DFT results

Ti2BiSb3 [Fmm2, #42], under biaxial strain of +1% in the (001) plane / r²SCAN / volume per atom 23 Å^3/atom
ScHf3N5 [Cm, #8] / r²SCAN / volume per atom 13 Å^3/atom
FeBe5 [F-43m, #216] / r²SCAN / volume per atom 8 Å^3/atom
Hg6S5Se [R3m, #160] / Stillinger-Weber (force field) / volume per atom 26 Å^3/atom
Ti2WC2 [P4/mbm] / PET-MAD-S 1.6 (machine-learned potential) / volume per atom 11 Å^3/atom
La3In2Al4 [C2/m, #12] / r²SCAN / volume per atom 27 Å^3/atom
Y4PSb3 [Cmmm] / PET-OMAD-S (machine-learned potential) / volume per atom 27 Å^3/atom
Sb3GaN4 [P3m1, #156] / LDA / volume per atom 15 Å^3/atom
ammonium chloride [P-43m, #215] / SCAN / volume per atom 9 Å^3/atom
Cs2PdF6 [P-3m1, #164], pressurized to 20 GPa / LDA / volume per atom 13 Å^3/atom [measured: Cs2PdF6 (Fm-3m) at ambient pressure: volume = 20.25 Å³/atom (diffraction)]
MgScTiS4 [Imma] / r²SCAN / volume per atom 21 Å^3/atom
zinc metatitanate [Cmc2_1, #36], ε_[010] = +3%, uniaxial / rigid-ion Morse (force field) (remark: doubtful: it relaxed to a cell whose proportions differ from the given one's by over 8%) / volume per atom 10 Å^3/atom
FrFe2Se3 [Cmcm, #63] / r2SCAN+rVV10 / volume per atom 28 Å^3/atom
AuAg2 [C2/m, #12] / GGA-PBEsol / volume per atom 17 Å^3/atom
lithium iodide [P-3m1, #164], ε_[1-100] = -1%, uniaxial / r2SCAN+D3(BJ) / volume per atom 32 Å^3/atom [measured: unstrained LiI (Fm-3m): volume = 27.00 Å³/atom (diffraction)]
LaAcCu2Ge2 [P-3m1, #164] / r²SCAN / volume per atom 23 Å^3/atom
K2PdS2 [Pbam, #55] / OFR2 / volume per atom 24 Å^3/atom
Li3CuF6 [Pna21] / r²SCAN / volume per atom 10 Å^3/atom
BaRhO6I [P312, #149], pressurized to 15 GPa / r2SCAN+rVV10 / volume per atom 13 Å^3/atom
Ag3NO3Se [R3c, #161] / GGA-PBEsol / volume per atom 15 Å^3/atom
antiperovskite Fe3SnC [Pm-3m, #221] / r²SCAN / volume per atom 12 Å^3/atom
Pb2Cd2SSe3 [Cm, #8], pressurized to 1.5 GPa / GGA-PBEsol / volume per atom 24 Å^3/atom
Cs2NaNbOCl5 [I4mm] / r²SCAN / volume per atom 27 Å^3/atom
SnBSe3 [P1, #1] / r2SCAN+rVV10 / volume per atom 25 Å^3/atom
ScCu2YO4 [P-3m1, #164] / LDA / volume per atom 13 Å^3/atom
InAl5PSb5 [P3m1, #156] / vdW-DF2 / volume per atom 32 Å^3/atom
BaTa2S6 [C2/m, #12], under biaxial strain of +1% in the (100) plane / PET-OMat-S (machine-learned potential) / volume per atom 28 Å^3/atom
YAgTe2 [P2_12_12_1, #19] / GGA-PBEsol / volume per atom 28 Å^3/atom
BiAl2O5 [Pnma, #62] / r2SCAN+rVV10 / volume per atom 11 Å^3/atom
AlSnF5 [Immm, #71] / r²SCAN / volume per atom 15 Å^3/atom
LaPd4Al [Cmmm, #65] / r²SCAN / volume per atom 18 Å^3/atom
DyFe5P3 [Pnma] / r²SCAN / volume per atom 13 Å^3/atom